Simulation summary

With DFT (r2SCAN), we obtain for Sr₆PdPt (R3̄) a volume of 43.1 Å³ per atom.
With DFT (LDA), we obtain for a freestanding sheet of GeSb₂S₂Te₂ (R3m) (1L) a cleavage energy of 0.36 J/m².
With DFT (r2SCAN), we obtain for YRh2 (Fd-3m) a width of the hyperbolic range of photon energy of 0.00 eV, a chroma C* of 5, a lightness L* of 83, a redness a* of 5, a yellowness b* of 0.00 and a least plasma energy over polarisations of 3.70 eV.
With DFT (r2SCAN), we obtain for LaRuSi (P4/nmm) a volume of 21.6 Å³ per atom. Measurements on it find a volume of 20.92 Å³/atom (diffraction).
Calculations on RhTeCl (C2/m) with hybrid DFT (HSE06) yield a calculated band gap of 1.68 eV. In experiments on it, the band gap is 0.7 eV (295 K, transmission EELS excitation onset).
With PET-OMat-S (machine-learned potential), we obtain for a neutral vacant silicon site (site 2 of 4) in GeSi₂N₄ (Pm) (42-atom host supercell, chemical potentials taken from the elemental phases) a formation energy of 11.05 eV.
Calculations on A15 Nb₃Au with DFT (r2SCAN) yield a density of 11.13 g/cm³, a mean distance to the nearest neighbour of 2.685 Å, a lattice constant a of 5.216 Å and a mean distance from the Nb site to its 14 nearest neighbours of 3.031 Å. As measured, Nb3Au (Pm-3n) has a = 5.198 Å (diffraction).
Calculations on IrCu₂Al₃ (P4/mmm) with PET-OMAD-S (machine-learned potential) yield an elastic constant C44 of 97.91 GPa and a Poisson's ratio (Hill average) of 0.350.
Calculations on NiMnF₄ (P2₁/c) with r²SCAN+U yield a formation energy of -2.61 eV per atom.
Calculations on β1-trinickel silicide with DFT-PBEsol (remark: doubtful: the average over energy may be far from the value at the Fermi level itself, and can even change the other way) yield a density of states within about 0.2 eV of the Fermi level of 0.552 states/eV per atom and a mean Fermi velocity of 1.494 10⁵ m/s.
Calculations on Tl₂CdBr₈ (P3̄) with hybrid DFT (HSE06) yield a calculated least direct gap of 2.13 eV.
With DFT-PBE, we obtain for cubic lithium sulfide an electron effective mass of 0.40 electron masses.
Calculations on a freestanding sheet of antimony telluride (Pnma) (2-layer stack) with PET-OMat-S+D3(BJ) (machine-learned potential) yield a cleavage energy of 0.53 J/m².
Calculations on CuTaRe₂S₄ (P1̄) with DFT (r2SCAN) yield a density of 9.00 g/cm³, an energy above competing phases of 65 meV/atom and a cohesive energy of 5.51 eV/atom.
Calculations on AgGaTeS (Cc) with r²SCAN+rVV10 yield a magnetic moment of 0.00 μB per atom.
With r²SCAN+U, we obtain for Mg₃Fe₃O₈ (C2/m) a density of 4.20 g/cm³ and an energy above competing phases of 46 meV/atom.
With DFT-PBEsol, we obtain for Sr₂Zn₂I (P6₃/mmc) a phonon-limited resistivity at 300 K of 32.0 μΩ cm.
Calculations on lead zirconate (R3c) with DD-r²SCANH with spin-orbit coupling yield a calculated band gap of 4.38 eV.
Calculations on Cs₂YInBr₆ (Fm3̄m) with r²SCAN+rVV10 yield a density of 3.93 g/cm³, an energy above competing phases of 49 meV/atom and a cohesive energy of 3.58 eV/atom.
Calculations on zinc germanium nitride (I4̄2d) with r²SCAN+rVV10 yield a density of 6.13 g/cm³, an energy above competing phases of 5 meV/atom and a cohesive energy of 4.22 eV/atom.
Calculations on Mn2Fe7Pt3Si8 (Pmmm) with DFT-PBE yield a formation energy of -0.46 eV per atom.
With DFT (r2SCAN), we obtain for Li₁₇Sr₂ (P6/mmm) a volume of 25.3 Å³ per atom.
With DFT-PBEsol, we obtain for cristobalite-type boron arsenate ((110) biaxial strain, ε∥ = +3%, ε⊥ = 0) a calculated smallest direct gap of 4.615 eV.
Calculations on Cs₂Ag₂F₉ (C2/m) with DFT (r2SCAN) yield a calculated least direct gap of 1.07 eV.